Calculated properties

formula  symmetry  system  theory  remark  static dielectric constant  experimental value
cubic pyrochlore calcium pyrotantalate  -  -  r²SCAN  -  62.1  Ca2Ta2O7 (monoclinic weberite polytype): static permittivity = 22.6 (ceramic, microwave frequency, corrected for porosity)
AlInGa4PAs5  Pmm2  -  GGA-PBEsol  doubtful  14.9  -
Sr2Mn(BO3)2  C2/m  -  r²SCAN+U and HSE06  -  11.2  -
Ca3MgO4  Cmmm  uniaxial strain ∥ [001]: -0.8%  r²SCAN+D3(BJ)  -  16.1  Ca3MgO4 (alloy, Fm-3m): static permittivity = 10 (film, 15 nm, capacitance-voltage)
Y2CrVO8  F222  -  r²SCAN+U and HSE06  -  12.3  -
Sn5O2(PO4)2  P-1  -  r²SCAN  -  10.0  -
ZrTiPd2Si2  R3m  -  GGA-PBEsol  doubtful  24.0  -
AlTa(PO4)2(SO4)  Cc  -  r²SCAN  -  8.1  -